Simulation summary

Sr2Pb2CuFeO6 (Pnc2); r²SCAN+U; bulk modulus 84 GPa
monoclinic MgHgSe₂ (Cm); r²SCAN+rVV10; bulk modulus 51 GPa
monoclinic CuCr₃(PO₄)₄ (Pm); r²SCAN+U; bulk modulus 84 GPa
MnBeB3 (P2/m); DFT-PBEsol; bulk modulus 241 GPa
B1 CsH, geometry from r2SCAN plus rVV10 nonlocal correlation; RPA; bulk modulus 11 GPa [observed: bulk modulus = 8 GPa (powder, high-pressure X-ray diffraction)]
tetragonal V₂Pt₉Ga (P4/mmm); DFT-r2SCAN; bulk modulus 249 GPa
Sc3AuIn2 (P4/mmm); DFT-r2SCAN; bulk modulus 81 GPa
monoclinic CaC₂O₄ (C2/m); DFT-r2SCAN; bulk modulus 49 GPa
monoclinic Sr₆AsP₃ (P2₁/c); r²SCAN+rVV10; bulk modulus 33 GPa
cubic Cs₂NaLuF₆ (Fm3̄m); DFT-r2SCAN; bulk modulus 39 GPa
hexagonal SrMgIn (P6̄2m); DFT-r2SCAN; bulk modulus 33 GPa
monoclinic La₁₁Cu₄Si₆ (C2/m); DFT-r2SCAN; bulk modulus 57 GPa
trigonal PtAl₅ (P3̄m1); EAM (force field) (remark: doubtful: it relaxed to a cell whose proportions differ from the given one's by over 8%); bulk modulus 93 GPa
CaZnSi2N4 (I-4); DFT-r2SCAN; bulk modulus 168 GPa
monoclinic Ag₂Te₂Se (C2/m); DFT-r2SCAN; bulk modulus 56 GPa
tetragonal BaLa₄Ag₅ (P4/mmm); DFT-r2SCAN; bulk modulus 47 GPa
NiPd2Zn (P4/mmm); DFT-r2SCAN; bulk modulus 170 GPa
YCoGe3 (Cmmm); DFT-r2SCAN; bulk modulus 110 GPa
rhombohedral Fe₅Cr(PO₄)₆ (R3); r²SCAN+U; bulk modulus 157 GPa
tetragonal Y₂Cu₃Ga₄Al (P4̄m2); DFT-r2SCAN; bulk modulus 101 GPa
tetragonal Ti₂CoIr (P4/mmm); DFT-r2SCAN; bulk modulus 204 GPa
monoclinic YAs₃O₉ (Cc); DFT-r2SCAN; bulk modulus 30 GPa
monoclinic Nb₁₀C₇ (C2/m); DFT-r2SCAN; bulk modulus 236 GPa
orthorhombic MnFe(PO₄)₂ (Pmc2₁); r²SCAN+U; bulk modulus 59 GPa